First-principles data

Within vdW-DF3-opt2, TlTaS3 (Pnma) is found to have a calculated bandgap of 0.35 eV. When TlTaS3 (Pnma) is measured, the band gap is 0.78 eV (chain structure of edge-sharing double octahedra, powder, optical measurement).

Rb2RuBr6 (Fm-3m) was studied in LDA, where its calculated bandgap equals 0.00 eV.